β-PbO2 (P42/mnm): calculated and measured properties

Highest zone-center phonon (calculated without LO-TO splitting): calculated: SG4 613.6 cm⁻¹; LDA 640.5 cm⁻¹; SevenNet-l3i5 (machine-learned potential) 559.9 cm⁻¹; PET-MAD-S 1.6 (machine-learned potential) 637.4 cm⁻¹; PET-OMat-S (machine-learned potential) 571 cm⁻¹; vdW-DF3-opt1 609.4 cm⁻¹; PET-OMAD-S (machine-learned potential) 596.6 cm⁻¹; PBE 578.6 cm⁻¹; MACE-MPA-0 (machine-learned potential) 600.2 cm⁻¹; vdW-DF3-opt2 603.3 cm⁻¹; SOGGA 620.5 cm⁻¹; r2SCAN 638 cm⁻¹; WC 589.1 cm⁻¹; PBEsol 614.8 cm⁻¹ | lab: 653 cm⁻¹ (Raman)
Lattice constant a: calculated: MS2 5.003 Å; r2SCANh 4.959 Å; PBEsol 4.999 Å; LDA 4.936 Å; SCAN 4.989 Å; r2SCAN+D4 4.969 Å; PBE0 4.973 Å; revPBE+D3 5.031 Å; B3LYP 5.04 Å; revPBE 5.138 Å; r2SCAN 4.993 Å; PBE+D3 5.029 Å; HSE06 4.971 Å; PBE 5.082 Å | lab: 4.95 Å (rutile)
Cohesive energy: calculated: RPA, on the r2SCAN structure 3.58 eV/atom; r2SCAN+rVV10 3.96 eV/atom; PBE 3.86 eV/atom; the RPA on formation and cohesion (on r2SCAN's orbitals) 3.58 eV/atom; r2SCAN 3.8 eV/atom | lab: 3.34 eV per atom (heats of formation); 970.7 kJ/mol, or 3.354 eV per atom (298.15 K, atomisation enthalpy at 298 K); 232 kcal/mol, or 3.35 eV per atom; 232.3 kcal/mol, or 3.358 eV per atom (rutile)
Thermal expansion at 300 K: calculated: r2SCAN 4.3 10⁻⁶/K | lab: 7.9 10⁻⁶/K (298 to 366 K)
Band gap: calculated: revPBE+D3 0.00 eV; PBE 0.00 eV; HSE06 0.27 eV; rSCAN 0.00 eV; AM05 0.00 eV; vdW-DF3-opt1 0.00 eV; SG4 0.00 eV; LDA 0.00 eV; r2SCAN+SOC 0.00 eV; PBE0 0.85 eV; N12 0.00 eV; r2SCAN 0.00 eV; PBEsol 0.00 eV; rVV10 0.00 eV | lab: 1.7 eV (optical gap, β)
Lattice constant c: calculated: LDA 3.39 Å; revPBE 3.446 Å; PBEsol 3.413 Å; rVV10 3.5 Å; HSEsol 3.347 Å; rev-vdW-DF2 3.448 Å; LAK 3.451 Å; B3LYP 3.406 Å; HSE06 3.346 Å; PBE0 3.358 Å; optB88-vdW 3.463 Å; PBE 3.444 Å; r2SCAN+rVV10 3.406 Å; r2SCAN 3.412 Å | lab: 3.379 Å (rutile)
Heat capacity at 300 K: calculated: r2SCAN 61.8 J/(K mol PbO2) | lab: 64.6 J/(mol K) (heat capacity, β, tetragonal, 298 K); 64.64 J/(mol K) (heat capacity, 298 K); 15.5 cal/(mol K) (heat capacity, 297 K, sample dried in air at 160 C); 65 J/(mol K) (heat capacity, 298 K)
Bulk modulus: calculated: r2SCAN+D3(BJ) 144.6 GPa; r2SCAN+rVV10 137 GPa; PBE 112.4 GPa | lab: 175 GPa (rutile type); 170 GPa